Calculated properties

| compound | symmetry | system | method | result | expt. |
|---|---|---|---|---|---|
| enargite-type copper selenophosphate | - | - | DFT-HSE06 | calculated band gap 1.26 eV | band gap 1.35 eV (optical band gap) |
| Al2In2Ba | I4/mmm | - | DFT-r2SCAN | volume 26.6 Å³ per atom | - |
| MgS2 | Pnnm | - | DFT-r2SCAN | magnetic moment 0.00 μB per atom | - |
| (20-1) HfLu2 surface | C2/m | - | DFT-r2SCAN | surface energy 1.36 J/m² | - |
| Tl2HgCl4 | P4/mmm | - | r2SCAN+rVV10 | magnetic moment 0.00 μB per atom | - |
| KUAsS | P4/nmm | - | DFT-r2SCAN | volume 35.1 Å³ per atom | - |
| PuNaK2F6 | Fm-3m | - | DFT-r2SCAN | density 4.27 g/cm³; energy above competing phases 93 meV/atom; cohesive energy 4.49 eV/atom | - |
| FeLi2O3 | P2_1/c | double counting: following, kelvin: 600 | PBEsol+DMFT at 600 K, paramagnetic | gap of the paramagnet by DMFT 0.6 eV; paramagnet's largest lasting local moment along one axis by DMFT 3.8 μB; largest instantaneous local moment along one axis by DMFT 3.94 μB | - |
| MgLi2Cl4 | Pna2_1 | - | DFT-r2SCAN | static dielectric constant 4.2 | - |
| Sb2SiO5 | Cmc2_1 | - | HSE06@PBE | calculated band gap 3.70 eV | - |
| ordered TiSb0.5P0.5 | P6_3/mmc | - | DFT-PBEsol | rise of the phonon-limited resistivity with temperature at 300 K 0.40 % per K | - |
| Nb3B2S2 | P-6m2 | - | DFT-r2SCAN | volume 12.9 Å³ per atom | - |
| lithium metatantalate | Pnna | - | DFT-HSE06 | calculated band gap 4.72 eV | LiTaO3 (R3c): band gap 4.7 eV |
| ThSO4F2 | C2/c | - | DFT-HSE06 | calculated band gap 7.42 eV | - |
| CaSrN | R3m | - | DFT-r2SCAN | phonon-limited resistivity at 300 K 9.8 μΩ cm | - |
| CuAu-ordered In0.5Ga0.5Sb | - | +3.6% shear deformation between [100] and [001] | MACE-MPA-0 (machine-learned potential) | energy relative to the unstrained cell 3.881 meV/atom; shear stress 1.047 GPa | - |